formula; space group; functional; remark; formation energy per atom [eV per atom]; lab value
K2CuRhCl6; C2/m; rev-vdW-DF2; -; -1.28; -
cubic CoNi3Al4; #229; PBE; doubtful: it includes the strain energy of another functional's geometry; -0.62; -
cubic TlInI2; #225; HSE06+D3; -; -0.55; -
rhombohedral Hf4TaN5; #166; r2SCAN; -; -1.73; -
monoclinic Nb2TiVSe8; #12; PBE; doubtful: it includes the strain energy of another functional's geometry; -0.72; -
orthorhombic BAsO3; #57; r2SCAN+rVV10; -; -1.88; -
triclinic Li7Mg2F11; #1; r2SCAN; -; -3.33; -
orthorhombic CsKNiAs2; #63; r2SCAN; -; -0.51; -
tetragonal TlAlTe2; #140; HSE06; -; -0.57; -
CePtP; P63/mmc; r2SCAN; -; -1.51; -
rhombohedral zinc germanium nitride; #166; PBEsol; -; 0.06; -
tetragonal lithium niobate; #140; r2SCAN; -; -2.57; LiNbO3 (rhombohedral, R3c): formation enthalpy -1342 kJ/mol (powder, 298 K, oxide melt solution calorimetry with thermochemical cycle)
Li5Pd2; P4/mbm; r2SCAN+rVV10; -; -0.26; -
monoclinic K2CrMoO2F4; #12; PBE; -; -2.21; -
KH2PO4; I4cm; r2SCAN+rVV10; -; -1.96; KH2PO4 (I-42d): formation enthalpy -1568.3 kJ/mol, or -2.0318 eV/atom (298 K)
orthorhombic LaAuO2; #57; r2SCAN; -; -2.30; -